According to WC, MgLa2Al (Fm-3m) has a volume per atom of 27.9 Å³ per atom. According to r²SCAN+rVV10, hexagonal Cs-Pt-In-Sn compound CsPt4InSn4 (P-6m2) has a volume per atom of 24.5 Å³ per atom. According to r²SCAN, hexagonal Ca-Y compound CaY3 (P-6m2) has a volume per atom of 35.4 Å³ per atom. At the r²SCAN level, Hf8Co4Sn3Sb (Cm) shows a volume per atom of 19.4 Å³ per atom. At the PET-OMat-S (machine-learned potential) level, V4Ni (C2/m) (-3% biaxial strain in the (001) plane) shows a volume per atom of 12.6 Å³ per atom. According to r²SCAN+U, monoclinic Cd5V3O25P6 (C2/c) has a volume per atom of 12.1 Å³ per atom. In experiments on it, the volume is 11.98 Å³/atom (diffraction). At the PET-OMAD-S+D3(BJ) (machine-learned potential) level, trigonal SnHf2S2Se4 (P3m1) (+1.5% biaxial strain in the (0001) plane) shows a volume per atom of 22.6 Å³ per atom. According to rVV10, monoclinic AsFCl2 (Cm) has a volume per atom of 24.8 Å³ per atom. According to r²SCAN+rVV10, monoclinic gallium telluride (Ga2Te) (Pm) has a volume per atom of 26.4 Å³ per atom. According to GGA-PBEsol, MnAu5 (Cmmm) has a volume per atom of 16.6 Å³ per atom. According to r²SCAN, orthorhombic bismuth nickel telluride (BiNiTe) (Pmn2_1) has a volume per atom of 23.3 Å³ per atom. At the r²SCAN level, KBS4O12Cl4 (Cc) shows a volume per atom of 18.9 Å³ per atom. Experimentally, it has a volume of 18.45 Å³/atom (diffraction). According to MACE-MPA-0 (machine-learned potential), tetragonal cesium cadmium zirconium oxide (Cs2CdZrO4) (I-4) has a volume per atom of 23.4 Å³ per atom. At the r²SCANh level, triclinic Sn2Ag4SeS3Te2 (P1) shows a volume per atom of 27.8 Å³ per atom. According to MACE-MPA-0+D3(BJ) (machine-learned potential), monoclinic calcium lead oxide (Ca2Pb3O8) (C2/m) (at 10 GPa) has a volume per atom of 14.2 Å³ per atom. At the r²SCAN level, Ba3Rh4Si16 (I4/mmm) shows a volume per atom of 18.6 Å³ per atom. At the r²SCAN+rVV10 level, CaGa2Te4 (Cccm) shows a volume per atom of 31.1 Å³ per atom. According to r²SCAN+D3(BJ), tetragonal Bi2OS2 (P4/nmm) (+2% biaxial strain in the (001) plane) has a volume per atom of 22.2 Å³ per atom. According to r²SCAN+D3(BJ)-ATM, tetragonal strontium tantalum oxide (SrTaO3) (P4/mbm) has a volume per atom of 13.0 Å³ per atom. According to r²SCAN, hexagonal SnZr4C2Se (P-6m2) has a volume per atom of 17.3 Å³ per atom. According to r²SCAN, W2Mo4RuIr (Pmmm) has a volume per atom of 15.3 Å³ per atom. At the r²SCAN level, La3Y2NbN6 (C2/m) shows a volume per atom of 15.3 Å³ per atom. According to r²SCAN, rhombohedral strontium magnesium rhenium oxide (Sr4MgRe2O12) (R-3m) has a volume per atom of 12.5 Å³ per atom. According to r²SCAN+rVV10, Sr2AgAuSb2 (P-6m2) has a volume per atom of 27.9 Å³ per atom. At the r²SCAN level, TaRhPtCu (I-4m2) shows a volume per atom of 14.4 Å³ per atom. According to r²SCAN, rhombohedral sodium lead fluoride (Na3PbF6) (R3) has a volume per atom of 14.6 Å³ per atom. According to PET-OMat-S (machine-learned potential), Hf4V5 (I4/mmm) has a volume per atom of 17.5 Å³ per atom. According to r²SCAN+rVV10, monoclinic Te2S (P2_1) has a volume per atom of 30.6 Å³ per atom. At the HISS level, hexagonal Ti3Zr3Ge2As (P-62m) (+1% biaxial strain in the (0001) plane) shows a volume per atom of 17.8 Å³ per atom. At the r²SCAN level, triclinic Sr2As6O11 (P1) shows a volume per atom of 15.8 Å³ per atom. At the EAM (force field) level, monoclinic Ti-Cu compound Ti2Cu7 (C2/m) shows a volume per atom of 13.3 Å³ per atom. According to GGA-PBEsol, orthorhombic Hg4ZnSeTe4 (Imm2) has a volume per atom of 32.1 Å³ per atom.